Calculations on Ba3Ni2O4(PO4)2 (R-3m) with r²SCAN+U (remark: the magnetic order is undecided) yield a net magnetization of 0.0 μ_B/atom.

Calculations on BaMgSn (P4/nmm) with r2SCAN meta-GGA yield a theoretical density of 4.67 g/cm^3, a decomposition energy (negative if stable) of -119 meV/atom and a Fermi-level density of states of 0.08 per eV per atom.

With HSE06 hybrid DFT, we obtain for lithium samarium sulfide (LiSmS2) (R-3m) (remark: 4f levels left out) a calculated smallest direct gap of 3.54 eV.

Calculations on actinium nickel arsenide (Ac3NiAs6) (P21/m) with r2SCAN meta-GGA yield a net magnetization of 0.0 μ_B/atom.

With r²SCAN+rVV10, we obtain for bismuth protactinium oxide (BiPaO4) (I41/amd) a theoretical density of 10.30 g/cm^3 and a cohesive energy of 6.36 eV per atom.

With r2SCAN meta-GGA, we obtain for AcSbTe (I4/mmm) a solar absorptivity of a planar surface of 53 %, a T_vis (daylight, 200 nm thick film) of 5 % and an ω_p,mid/ω_p,max (principal values) of 1.

Calculations on Li2SO4·H2O (P21) with DFT (PBE) yield an average volume per atom of 11 Å³/atom. Experimentally, it has a volume of 10.33 Å³/atom (diffraction).

Calculations on Ra2AsBr (R-3m) with r²SCAN+rVV10 yield an average volume per atom of 42 Å³/atom.